According to DFT (PBEsol), BaTiIrIn (F-43m) (remark: without LO-TO splitting) has a maximum zone-center phonon frequency (no LO-TO splitting) of 169 cm-1.
At the r2SCAN+rVV10 with HSE06 band edges level, substitutional Co on the Ca site (Co_Ca) in Ba2CaBi2 (Cmc2_1) (in the growth limit that most favours this defect) shows a defect formation energy with E_F halfway between the VBM and CBM of 2.23 eV.
According to DFT (r2SCAN), FeCoAl2 (P4/mmm) has a formation energy of -0.38 eV atom⁻¹.
At the DFT (PBEsol) level, VNi3Se4 (P-42m) (under biaxial strain of -1% in the (001) plane) shows a near-Fermi-level density of states (DOS, window half-width ≈ 0.2 eV) of 1.006 states/eV per atom, a strain energy of 1.015 meV atom⁻¹ and an average in-plane stress (tensile positive) of -0.921 GPa.
According to DFT (r2SCAN), SrIr (Cmcm) has an imaginary part of the dielectric constant due to interband transitions at 0.5 eV of 17, an imaginary part of the dielectric constant due to interband transitions at 0.75 eV of 12, an imaginary part of the dielectric constant due to interband transitions at 1 eV of 9.5, an imaginary part of the dielectric constant due to interband transitions at 1.25 eV of 8.6, an imaginary part of the dielectric constant due to interband transitions at 1.5 eV of 9.9 and an imaginary part of the dielectric constant due to interband transitions at 2 eV of 11.
At the DFT (r2SCAN) level, Y4NiRh2 (R-3m) shows a volume-normalized absorption cross section of a small nanosphere in water (400–700 nm) of 21 μm²/μm³ and a volume-normalized absorption cross section of a small nanosphere in water (700–1350 nm) of 6.4 μm²/μm³.
At the DFT (r2SCAN) level, MgAu2In2 (Pmmn) shows a G of 27.6 GPa, a Young's modulus E of 74.4 GPa, a Poisson's ratio ν of 0.35, a calculated density of 10.1 g cm⁻³, a K of 80.5 GPa and a universal anisotropy index (5G_V/G_R + K_V/K_R − 6) of 0.57.
According to r2SCAN+rVV10 shifted to the HSE06 gap, Cs3NaAu2As2 (Pm) has a calculated onset–gap separation (E_onset − E_gap) of 0.13 eV, a direct absorption onset at α = 10 μm⁻¹ of 2.07 eV, a direct absorption coefficient at 589 nm of 12 per μm and a photovoltaic efficiency limit of a 0.5 μm film from direct optical transitions of 29.0 %.
At the hybrid DFT (HSE06) level, Ti4ZnInN2 (P-6m2) (remark: without LO-TO splitting) shows a maximum zone-center phonon frequency (no LO-TO splitting) of 608 cm-1.
According to DFT (r2SCAN), HfRu6P4 (P-6m2) (remark: metallic, and in good metals electrons carry most of the heat) has a Pugh's ductility index (B/G) of 2.48, a compressional wave velocity of 6.37 km/s, a shear wave velocity of 3.26 km/s, a Debye sound velocity v_D of 3.66 km/s, a Debye temperature of 456 K and a minimum lattice contribution to the thermal conductivity of 1.3 W/m·K.
According to r2SCAN+rVV10, NaAg5Br8 (I-4) has an intensity reflection coefficient at 450 nm of 8 %, an intensity reflection coefficient at 550 nm of 7 %, an intensity reflection coefficient at 633 nm of 4 % and an intensity reflection coefficient at 650 nm of 3 %.
At the r2SCAN+rVV10 with HSE06 band edges level, Fm-3m LiCl(100) on Immm Rb2PtS2(011), fit 2 shows a valence band offset of LiCl with respect to Rb2PtS2 of -3.16 eV and a conduction band offset of LiCl with respect to Rb2PtS2 of 2.33 eV.
According to DFT (r2SCAN), MgAg2Au (P4/mmm) has a L* value of 95, a colour parameter a* of -2, a CIE 1976 b* coordinate of 3 and a chroma in the CIE L*a*b* colour space of 3.
According to r2SCAN+rVV10, Cs3Ba2US6 (C2/m) has a valence-band separation E_v1 − E_v2 within the VBM spin channel of 0.54 eV and an absolute energy difference between the majority- and minority-spin VBMs of 0.60 eV.
At the r2SCAN+rVV10 level, the (001) surface of Cs2Ir9Al7Sb2 (P4/nmm) shows a γ_surf of 0.11 J m-2.
At the r2SCAN+rVV10 level, FrMnCmSe3 (Cmcm) shows a francium electric field gradient (V_zz) of 13.8 ×10²¹ V/m², an EFG asymmetry parameter η at the Fr site of 0.35, a manganese electric field gradient (V_zz) of -3.56 ×10²¹ V/m², an EFG asymmetry parameter η at the Mn site of 0.28, a Mn quadrupolar coupling constant C_Q (absolute value) of 28.4 MHz and a highest NQR transition frequency for Mn of 8.39 MHz.
According to DFT (r2SCAN), the Rh2TiAl (101) surface (I4/mmm) (terminated by half a layer of Rh over Al) has a WF of 4.60 eV.
According to r2SCAN+rVV10, PuSbOSe2 (P4/nmm) has a density of states at the Fermi level of 0.60 per eV per atom.
According to DFT (r2SCAN), HfCo2P2 (I4/mmm) has a density of states at the Fermi level of 0.18 per eV per atom.
According to hybrid DFT (HSE06), CrTe3 (P-1) has a calculated minimum direct band gap of 0.25 eV. Experimentally, CrTe3 (P21/c) has a band gap of 0.9 eV (monolayer, film, approximate, MBE-grown).
At the DFT (r2SCAN) level, Ba2LaCu2VO8 (P4/mmm) shows a 11 component of the elastic stiffness tensor in Voigt notation of 268 GPa, a 12 component of the elastic stiffness tensor in Voigt notation of 119 GPa, a 13 component of the elastic stiffness tensor in Voigt notation of 76.9 GPa, a 33 component of the elastic stiffness tensor in Voigt notation of 178 GPa, a 44 component of the elastic stiffness tensor in Voigt notation of 66.4 GPa and a 66 component of the elastic stiffness tensor in Voigt notation of 110 GPa.
According to r2SCAN+rVV10, gallium-germanium-tellurium-selenium glass (30 at.% Ga, 10 at.% Ge, 44 at.% Te and 16 at.% Se) (remark: a learned potential made the glass) has an electronic dielectric constant ε_el of 10.3 and an ε_s of 16.8.
At the hybrid DFT (HSE06) level, perovskite SrIrO3 (Pnma) shows a calculated bandgap energy of 0.61 eV. As measured, it has a band gap of 0 eV (a metal, no gap).
According to r2SCAN+rVV10, BaIn2Se4 (Fddd) has an energy above the ground-state hull of 0.0 meV atom⁻¹, a cohesive energy (E_coh) of 3.87 eV atom⁻¹ and a calculated density of 5.19 g cm⁻³.